First-principles data

MnFe3Sn2F12 in C2 by PBEsol+DMFT → long-time d-shell moment in the paramagnet (maximum over sites) 4.911 μB, largest equal-time local magnetic moment of any d shell 4.919 μB
orthorhombic PtSi in Pnma by DFT (PBEsol) → V/N 15 A^3/atom; vs observed: volume = 14.95 Å³/atom (diffraction)
tetragonal Gd2MgGe2 in P4/mbm by DFT (r2SCAN) → worst-axis ρ0λ 87.2 ×10⁻¹⁶ Ω m²
tetragonal NbZnGa2 in I-4m2 by DFT (r2SCAN) → Nb-site Vzz -3.74 ×10²¹ V/m², (Vxx − Vyy)/Vzz at the Nb site 0.00, magnitude of the Nb quadrupole coupling constant 28.9 MHz, frequency of the uppermost Nb NQR line 4.82 MHz, Zn-site Vzz -3.09 ×10²¹ V/m², (Vxx − Vyy)/Vzz at the Zn site 0.00
hexagonal CaY2Si6 in P6/mmm by DFT (r2SCAN) → Y 4d orbital occupancy per atom 2.3, band center ε_4d − EF of occupied Y states -2.90 eV, Si 3p orbital occupancy per atom 3.0, band center ε_3p − EF of occupied Si states -4.32 eV
triclinic Ca2TiSnSi2O10 in P-1, Al atom occupying a Ti lattice site, in the growth environment that most promotes this defect by r²SCAN with HSE06 band edges → defect formation energy ΔHD,q (q = +1, EF = EV) 1.01 eV, defect formation energy ΔHD,q (q = -1, EF = EV) 3.13 eV
cubic TaMnRuGa in F-43m, neutral Ru-on-Ta antisite, cell size N_atoms = 32 by PBEsol+DMFT → long-time d-shell moment in the paramagnet (maximum over sites) 1.314 μB, largest equal-time local magnetic moment of any d shell 2.319 μB
tetragonal Rh2NbSi in P4/mmm by DFT (r2SCAN) → DOS at the Fermi level 0.40 per eV per atom